Ca3Cd3CoO8 in R-3m | r²SCAN+U | energy above hull (E_hull) 55 meV atom⁻¹ | calculated density 5.33 g cm⁻³
InₓGa₁₋ₓSb (x = 0.9375)/InₓAl₁₋ₓSb (x = 0.875) heterojunction (substrate: InSb(001)) | HSE06 + spin-orbit coupling (remark: a layer has next to no gap) | conduction band lineup (In₀.₈₇₅Al₀.₁₂₅Sb measured from In₀.₉₃₇₅Ga₀.₀₆₂₅Sb) 0.168 eV | valence band lineup (In₀.₉₃₇₅Ga₀.₀₆₂₅Sb measured from In₀.₈₇₅Al₀.₁₂₅Sb) 0.042 eV | calculated Eg(In₀.₉₃₇₅Ga₀.₀₆₂₅Sb) 0.025 eV | calculated Eg(In₀.₈₇₅Al₀.₁₂₅Sb) 0.234 eV
Au₄InSb in Cm, #8 | DFT-r2SCAN | single-crystal elastic constant C11 125 GPa | single-crystal elastic constant C12 107 GPa | single-crystal elastic constant C13 71.6 GPa | single-crystal elastic constant C22 129 GPa | single-crystal elastic constant C23 75.5 GPa | single-crystal elastic constant C33 93.8 GPa
Rb₃ThPu₂Se₆ in C2/m, #12 | r²SCAN+rVV10 | average Bader volume of Rb 28.7 Å3 | average Bader volume of Th 22.5 Å3 | average Bader volume of Pu 23.1 Å3 | average Bader volume of Se 38.7 Å3
Y₃Sc₇Pt₄ in C2/m, #12 | DFT-r2SCAN | average Bader volume of Y 18.6 Å3 | average Bader volume of Sc 15.0 Å3 | average Bader volume of Pt 39.0 Å3
Y₂Nb₂C₃ in C2/m, #12 | DFT-r2SCAN (remark: metallic, and in good metals electrons carry most of the heat) | B/G 1.40 | longitudinal speed of sound 7.02 km/s | transverse wave speed cT 4.24 km/s | vm 4.69 km/s | θD 558 K | theoretical minimum κL 1.4 W/m·K
MgCd₃S₄ in P-43m, #215, CB electrons | HSE06 + spin-orbit coupling | Seebeck coefficient α for a doping density of 1e+18/cm³ at 600 K -382 uV/K | Seebeck coefficient α for a doping density of 1e+19/cm³ at 600 K -195 uV/K | Seebeck coefficient α for a doping density of 1e+20/cm³ at 600 K -62 uV/K
I4₁/amd Sn (110) deposited on P6₃/mmc Ta₂GaC (0001) | r²SCAN+rVV10 | work of separation 3.17 J m-2 | shortest nearest-neighbor distance across the interface 2.87 angstrom | contact potential difference Φ(Sn) − Φ(Ta₂GaC) -0.581 eV
Mg₂Si₂AsP₃ in C2, #5 | DFT-r2SCAN | mean P–neighbor distance (2 nearest neighbors) 2.253 angstrom | mean As–neighbor distance (2 nearest neighbors) 2.348 angstrom
BiInTeS₂ in P2₁/m, #11, N substitutional on S (NS), Wyckoff position 2e at (0.95, 0.25, 0.12) | DD-RSH-CAM (remark: further charges may be stable) | (-/+) defect level above the top of the valence band 0.26 eV | (-/+) defect level below the bottom of the conduction band 1.37 eV
Sc8As3Te4Se in R-3m | DFT-r2SCAN | imaginary part of the interband dielectric function at 3 eV 7.2 | imaginary part of the interband dielectric function at 5 eV 9.2
HfZrO₄ in P-1, #2, interstitial Zr (Zrᵢ) | DFT-HSE06 (remark: further charges may be stable) | (0/+) defect level above the top of the valence band 4.79 eV | (0/+) defect level below the bottom of the conduction band 0.64 eV
Ca2Sb2S5 in P21/c, electrons | r²SCAN + spin-orbit coupling | Seebeck coefficient α for a doping density of 1e+18/cm³ at 300 K -551 uV/K | Seebeck coefficient α for a doping density of 1e+19/cm³ at 300 K -353 uV/K | Seebeck coefficient α for a doping density of 1e+20/cm³ at 300 K -161 uV/K | Seebeck coefficient α for a doping density of 1e+21/cm³ at 300 K -13 uV/K
Sc dopant on the interfacial Pt site of the PtSi(001)/Si(001) contact, 0.84×10¹⁴ cm⁻² | DFT-r2SCAN (remark: another sort of site lies lower; an idealized interface; this method failed its lab check) | E_seg (relative to bulk PtSi) -1.61 eV
Mn3TiP6Te2O24 in R3 | r²SCAN+U | electron density-of-states effective mass 13 m_0 | effective density of states in the conduction band at 300 K 1.2e+21 cm⁻³ | spacing of the two lowest conduction bands in the spin channel of the CBM 0.00 eV | E_CBM(opposite spin) − E_CBM 0.00 eV | hole eff. mass 13 m_0 | m*_DOS,h 12 m_0
m-ZrO₂, Ga substitutional on Zr paired with a Si substitutional on Zr (GaZr–SiZr) | PBE0 (remark: the host may rearrange around Ga_Zr–Si_Zr(+1); the host may rearrange around Ga_Zr–Si_Zr(+2); a level of Ga_Zr–Si_Zr may be missing) | (+/2+) defect level above the top of the valence band 0.68 eV
Y₆Cu₅ in Immm, #71 | DFT-r2SCAN | 4d-projected local density of states at the Fermi level per eV per yttrium atom 0.88 | 3d-projected local density of states at the Fermi level per eV per copper atom 0.11
Ca₅MgTe₆ in C2/m, #12, interstitial Te (Teᵢ) | r²SCAN+rVV10 with HSE06 band edges (remark: further charges may be stable) | (+/2+) defect level above the top of the valence band 0.41 eV | (+/2+) defect level below the bottom of the conduction band 1.96 eV | (0/+) defect level above the top of the valence band 0.47 eV | (0/+) defect level below the bottom of the conduction band 1.90 eV | (2-/0) defect level above the top of the valence band 2.32 eV | (2-/0) defect level below the bottom of the conduction band 0.05 eV
MnCoRh₂ in P4/mmm, #123 | DFT-r2SCAN | L* 82 | CIE a* 0.00 | color parameter b* 4 | C* 4
Sr₄Ce₄O₁₁(O₂) in P1, #1 | DFT-r2SCAN | calculated density 5.69 g cm⁻³ | decomposition energy (negative if stable) 51 meV atom⁻¹ | cohesion energy 6.10 eV per atom
Sr₂WO₅ in C2/c, #15 | DFT-HSE06 | calculated energy band gap 3.84 eV; vs measured: Sr2WO5 (Pna21): band gap = 4.0 eV (powder, UV-vis diffuse reflectance)
NaMg₂InSe₄ in I-42m, #121 | DFT-HSE06 | a 6.241 angstrom | c lattice constant 11.67 angstrom
Ge2SnSSe2 in C2, C2 order with 50% unlike pairs | DFT-HSE06 | calculated energy band gap 0.36 eV
Ni₅GaS in P4/mmm, #123 | DFT-r2SCAN | ρ × λ (worst axis) 19.2 ×10⁻¹⁶ Ω m²
HfFeB₂ in Pnma, #62 | DFT-r2SCAN | volume 10.4 Å^3/atom
CoInTiS3 in P21/m, at 300 K | r²SCAN+rVV10 | frequency ω at which the normalized cumulative κL of 100 nm grains reaches 50% 90 1/cm | frequency ω at which the normalized cumulative κL of 100 nm grains reaches 90% 248 1/cm
CsBe₂UF₈ in R32, #155 | r²SCAN+U | in-plane electron effective mass m*ab 2.6 m_0 | effective electron mass in the c direction 3.4 m_0
PrMg₈Zn₄ in I4/mmm, #139 | RPBE | adsorption energy of atomic hydrogen at the GGA-RPBE level -0.46 eV
Ba₂SrO₃ in Immm, #71, N substitutional on O (NO), Wyckoff 2d, x = 0.5, y = 0, z = 0.5 | r²SCAN with HSE06 band edges | number of unpaired electrons in the +1 charge state 0.00 | number of unpaired electrons in the 0 charge state 1 | number of unpaired electrons in the -1 charge state 0.00
TaWO₅ in P2₁/m, #11 | r²SCAN+U | B0 194 GPa
P-3m1 ZrSe₂ (0001) deposited on F-43m YPtSb (110) | r²SCAN+rVV10 with HSE06 band edges | valence band lineup (ZrSe₂ measured from YPtSb) -0.75 eV | conduction band lineup (ZrSe₂ measured from YPtSb) -0.55 eV
NdBi₃O₄Br₄ in Amm2, #38 | r²SCAN+rVV10 (remark: 4f levels left out) | energy above hull (E_hull) 0.0 meV atom⁻¹ | calculated density 7.63 g cm⁻³ | formation energy per atom including spin-orbit coupling -1.684 eV per atom